Calculated properties

ZnCaGe (#187) / r2SCAN with spin–orbit coupling (remark: The undoped crystal's own electrons and holes change the coefficient by 10 μV/K or more up to 10²¹ per cm³ at 300 K, up to 10²¹ at 600 K and up to 10²¹ at 900 K, and the second set's often at heavier doping and lower temperature too. Those values, of which some even have their sign reversed, hang on the overlap, and on giving electrons and holes the same relaxation time. r2SCAN can close a real gap. HSE06 gives these bands no gap) / intrinsic electrical conductivity divided by the relaxation time at 300 K: 97 ×10¹⁸ per Ω m s / intrinsic electrical conductivity divided by the relaxation time at 600 K: 97 ×10¹⁸ per Ω m s / intrinsic electrical conductivity divided by the relaxation time at 900 K: 100 ×10¹⁸ per Ω m s
InCo$_2$MnN (#123) / PBEsol / K$_0$: 153 GPa
Ni3Sn4 on GaSb(001) / r2SCAN with HSE06 band edges (remark: this method failed its lab check) / n-type barrier height: 0.41 eV / p-type barrier height: 0.13 eV
gamma-tritin tetranitride, (211) surface plane, a half-occupied layer of Sn$_2$N$_4$ termination above N, from the bulk band edges / r2SCAN / VBM depth below vacuum: 6.28 eV [expt.: Sn3N4 (Fd-3m): surface ionisation energy = 5.9 eV (film)]
LiSr$_2$CN$_2$Br$_3$ (#227), Li-on-Sr antisite defect / r2SCAN with HSE06 band edges (remark: further charges may be stable) / 0–0 transition energy for electron capture starting from charge state 0: 4.11 eV / reorganization energy for electron capture by the q = 0 defect: 0.88 eV / mean phonon energy of the q → q − 1 electron-capture transition with q = 0: 49 meV / lower bound on the Huang–Rhys factor S for electron capture in charge state 0: 18.1 / classical electron capture barrier ΔE$_b$ (initial charge 0): 2.96 eV / luminescence band maximum for radiative capture of an electron by the defect with charge 0: 3.23 eV
Nb$_3$Te$_2$Se$_4$ (#156) / r2SCAN+rVV10 / mean Bader charge on niobium atoms: 1.42 e / mean Bader charge on tellurium atoms: -0.55 e / mean Bader charge on selenium atoms: -0.79 e
GaZnSc (#194) / r2SCAN / V$_{zz}$(Sc): -2.21 ×10²¹ V/m² / asymmetry parameter η of the Sc EFG tensor: 0.00 / Sc NQCC (absolute value): 11.8 MHz / highest nuclear quadrupole resonance frequency of scandium: 2.52 MHz / V$_{zz}$(Zn): 5.55 ×10²¹ V/m² / asymmetry parameter η of the Zn EFG tensor: 0.00
In$_2$Zn$_3$Se$_6$ (#146), Li-on-Zn substitution, defect formation energy minimized over growth conditions / r2SCAN+rVV10 with HSE06 band edges (remark: further charges may be stable) / formation energy with the Fermi level at midgap: 0.45 eV
AgTaTe4 (P-1) / HSE06 / theoretical band gap with SOC: 0.00 eV
WScYO$_6$ (#163) / r2SCAN / number of electrons in occupied 4d states per Y atom: 1.0 / mean energy of the filled yttrium 4d states measured from the valence band edge: -2.61 eV / number of electrons in occupied 3d states per Sc atom: 1.2 / mean energy of the filled scandium 3d states measured from the valence band edge: -2.44 eV / number of electrons in occupied 5d states per W atom: 3.0 / mean energy of the filled tungsten 5d states measured from the valence band edge: -4.05 eV
Al$_2$TeS$_4$ (#87) / r2SCAN / n-type DOS effective mass: 3.2 m0 / conduction-band effective DOS at 300 K: 1.4e+20 cm^-3 / energy separation between the two lowest conduction bands: 0.00 eV / m$_h$*: 1.1 m0 / density of states effective mass of holes: 1.7 m0 / effective density of states in the valence band at 300 K: 5.4e+19 cm^-3
Sn$_2$InIr$_2$RhY$_3$ (#38) / r2SCAN / stiffness coefficient c$_{11}$: 135 GPa / stiffness coefficient c$_{12}$: 106 GPa / stiffness coefficient c$_{13}$: 105 GPa / stiffness coefficient c$_{22}$: 170 GPa / stiffness coefficient c$_{23}$: 95.1 GPa / stiffness coefficient c$_{33}$: 175 GPa